First-principles data

Calculations on MgAlB4 (Pbam, No. 55) with r²SCAN yield an Al NQCC (absolute value) of 1.86 MHz and a highest nuclear quadrupole resonance frequency of aluminum of 0.539 MHz. Calculations on PbBrI (R-3m, No. 166) (+1% biaxial strain parallel to (0001)) with HSE12s yield a theoretical energy band gap of 2.78 eV. With r²SCAN shifted to the HSE06 gap, we obtain for KMnVS3 (Cmcm, No. 63) a theoretical excess of the optical onset over the energy gap of 0.00 eV, a direct-transition absorption onset at α = 10 × 10⁴ cm⁻¹ of 1.27 eV and an ideal PCE at 0.5 μm absorber thickness (direct transitions only) of 32.9 %. With r²SCAN shifted to the HSE06 gap, we obtain for diaspore (AlO(OH)) (Pnma, No. 62) a refractive index n along [100] at λ = 589 nm of 1.68, a refractive index at 589 nm for light polarized along b of 1.66 and a refractive index n in the crystallographic c direction at λ = 589 nm of 1.70. Measurements on it find a refractive index of 1.71 (diaspore, at 589 nm, mean over polarisations) and a refractive index of 1.75 (diaspore, at 589 nm). Calculations on IrGaSi6 (R-3m, No. 166) with r²SCAN yield a B0 of 107 GPa. With r²SCAN, we obtain for ZnBe3O4 (I-42m, No. 121) (temperature: 300, grain: 20) a lattice contribution to the thermal conductivity at room temperature, maximized over direction (Boltzmann equation, r2SCAN functional) of 40.78 W/mK, a directionally averaged lattice thermal conductivity κl at room temperature for a monoisotopic composition (Peierls–Boltzmann equation, r2SCAN) of 41.53 W/mK, a four-phonon scattering fraction for heat-carrying modes at room temperature from the Boltzmann transport equation with r2SCAN of 3.2 %, a mean free path above which phonons carry half of the heat at room temperature (Boltzmann transport, r²SCAN) of 139.3 nm, a κL along a at room temperature (BTE, r2SCAN) of 38.77 W/mK and a lattice thermal conductivity along the b axis at room temperature (BTE, r2SCAN) of 38.77 W/mK. Calculations on Sr2Pd4AgBi3 (P-4m2, No. 115) with r²SCAN+rVV10 yield a per-atom electron population of the occupied Bi(6p) states of 3.8 and an occupied Bi 6p band centre relative to EF of -3.03 eV. Calculations on Sn3Ge2SiN8 (R3m, No. 160) with SevenNet-0 (machine-learned potential) yield an atomic volume of 11.6 A^3/atom. With r²SCAN+rVV10, we obtain for Pb2SBr2 (Cmcm, No. 63) an atomic volume of 30.9 A^3/atom. With r²SCAN+rVV10, we obtain for amorphous Zr0.35Al0.27Ti0.21Si0.17O1.86 (remark: a learned potential made the glass) a harmonic vibrational heat capacity per unit mass at 500 K of 0.729 kJ/(kg K) and a harmonic vibrational heat capacity per unit mass at 600 K of 0.761 kJ/(kg K). Calculations on Ti2InN(0001) on SrIn2P2(0001), coincidence cell 2 with r²SCAN+rVV10 with HSE06 band edges (remark: this method failed a lab check: a barrier's change between two metals on one substrate) yield a Schottky barrier height for electrons of 0.597 eV and a Schottky barrier height for holes of 0.406 eV. With HSE06, we obtain for CaZnAuAl (Cmc21) a DOS near EF (about ±0.2 eV) of 0.403 states/eV per atom. With TM, we obtain for HfFe2Al (P4/mmm) (P4/mmm order with 33% unlike pairs) a theoretical energy band gap of 0.00 eV. With r²SCAN, we obtain for La3ScS6 (Pnnm) a valence-band separation Ev1 − Ev2 of 0.07 eV. Calculations on Pb4O2SBr2 (C2/m) with HSE06 yield a theoretical energy band gap of 2.41 eV. Calculations on CoSi(BO3)2 (R-3, No. 148) with r²SCAN+U yield a mean on-site interatomic force constant (IFC) for Co of 163 N/m, a mean on-site interatomic force constant (IFC) for Si of 466 N/m, a mean on-site interatomic force constant (IFC) for B of 637 N/m and a mean on-site interatomic force constant (IFC) for O of 400 N/m. With r²SCAN+U, we obtain for GaCrF4 (C2/c, No. 15) a theoretical energy band gap of 1.78 eV. With r²SCAN+rVV10, we obtain for Ag3NbSe4 (P-43m, No. 215) an Ag RMS displacement per axis at 0 K of 0.052 angstrom, a Nb RMS displacement per axis at 0 K of 0.037 angstrom and a Se RMS displacement per axis at 0 K of 0.047 angstrom. With HSE06, we obtain for B vacancy in gamma-BiB3O6 (P21/c) (site 4e at 0.32 0.66 0.79) a charge-state transition level (3+/1+) referenced to the VBM of 0.87 eV and a charge-state transition level (3+/1+) under the CBM of 4.06 eV. With r²SCAN+rVV10, we obtain for Ba2GdCl7 (P21/c) a Gd–Cl nearest-neighbor distance of 2.69 angstrom and a Ba–Cl nearest-neighbor distance of 3.08 angstrom. Calculations on K2SiO3 (Cmce) with r²SCAN yield an atomic volume of 15.7 A^3/atom. As measured, K2SiO3 (P21/c) has a volume of 16.80 Å³/atom (diffraction). Calculations on Mg2Cu4Zn3 (C2/m, No. 12) with r²SCAN yield a (ρλ)_max (worst transport axis) of 10.5 ×10⁻¹⁶ Ω m². Calculations on SrRu2Zn2B (P4/mmm) with r²SCAN yield an EFG tensor eigenvalue Vzz for Sr of -8.00 ×10²¹ V/m², an EFG asymmetry parameter η at the Sr site of 0.00, a Sr NQCC (absolute value) of 59.0 MHz, a highest nuclear quadrupole resonance frequency of strontium of 9.84 MHz, an EFG tensor eigenvalue Vzz for Ru of 13.8 ×10²¹ V/m² and an EFG asymmetry parameter η at the Ru site of 0.56. Calculations on a PtSe2(0001)/SiO2(101) [P41212] stack with r²SCAN+rVV10 yield a minimum distance across the interface d_min of 2.11 angstrom and an interface dipole of -2.30 eV.